Computed values

At the r²SCAN level, Pb3HgS4 (P1) shows an electron effective mass m* of 0.29 m0.

According to HSE06, C30H32N6O2 (P-1) has a calculated band gap of 3.83 eV.

At the r²SCAN level, barium cobalt boride (BaCo4B4) (P4_2/n) shows a stiffness coefficient c11 of 275 GPa, a stiffness coefficient c12 of 116 GPa, a stiffness coefficient c13 of 109 GPa, a stiffness coefficient c33 of 427 GPa, a stiffness coefficient c44 of 100 GPa and a stiffness coefficient c66 of 78.6 GPa.

According to r²SCAN, SiGe(110) covered by holmium has an interface energy of -1.89 J/m².

According to r²SCAN with HSE06 band edges, F-terminated diamond(111) covered by Zr5Ge3 (remark: this method failed its lab check) has an n-type barrier height of 0.28 eV and a p-type barrier height of 5.02 eV.

At the LAK level, Al2InGaTe2SeS (Cm) (remark: doubtful: it includes the strain energy of another functional's geometry) shows an alloy formation enthalpy from the Cm parent compounds In3GaTe2SeS and Al3GaTe2SeS of -3.723 meV atom⁻¹.

According to SOGGA, Hf2ZrIn3 intermetallic (Cmmm) (remark: doubtful: it includes the strain energy of another functional's geometry) has a heat of formation of -0.30 eV/atom.

Measurements on CoSb3 (Im-3) find a longitudinal speed of sound of 4.59 km/s, a transverse speed of sound of 2.8 km/s (skutterudite, 298 K, 95% dense) and a Debye temperature of 307 K (skutterudite). At the vdW-DF2 level, cobalt antimonide (CoSb3) (Im-3) shows a P-wave velocity of 4.23 km s⁻¹, a shear sound velocity of 2.58 km s⁻¹ and a characteristic Debye temperature Θ of 284 K.

At the r²SCAN + SOC level, holes in BiPdSbO6 (P-31c) (remark: The undoped crystal's own electrons and holes change the coefficient by 10 μV/K or more up to 10¹⁸ per cm³ at 900 K, and the second set's often at heavier doping and lower temperature too. Those values hang on the gap, and on giving electrons and holes the same relaxation time. r2SCAN usually makes a gap too narrow. HSE06 gives these bands a gap of 2.10 eV) shows a thermoelectric power at 900 K and a carrier density of 1e+18 cm⁻³ of 724 μV K⁻¹, a thermoelectric power at 900 K and a carrier density of 1e+19 cm⁻³ of 582 μV K⁻¹, a thermoelectric power at 900 K and a carrier density of 1e+20 cm⁻³ of 384 μV K⁻¹ and a thermoelectric power at 900 K and a carrier density of 1e+21 cm⁻³ of 184 μV K⁻¹.

According to r²SCAN, manganese aluminum silicide (Mn6AlSi) (P4/mmm) has a stiffness coefficient c11 of 205 GPa, a stiffness coefficient c12 of 101 GPa, a stiffness coefficient c13 of 85.2 GPa, a stiffness coefficient c33 of 184 GPa, a stiffness coefficient c44 of 115 GPa and a stiffness coefficient c66 of 133 GPa.

According to r²SCAN, Ta3W5 intermetallic (P4/mmm) has a real part ε1 of the complex permittivity for 633 nm light of -0.57 and an imaginary part of the dielectric function at 633 nm of 24.

At the r²SCAN level, Ti6GeSb2 (P-62m) shows a Vzz at the Ge nucleus of -6.40 ×10²¹ V/m², a η of the EFG at Ge of 0.00, a Ge quadrupolar coupling constant CQ (absolute value) of 30.3 MHz, a highest-frequency Ge NQR line of 5.05 MHz, a Vzz at the Sb nucleus of 4.70 ×10²¹ V/m² and a η of the EFG at Sb of 0.00.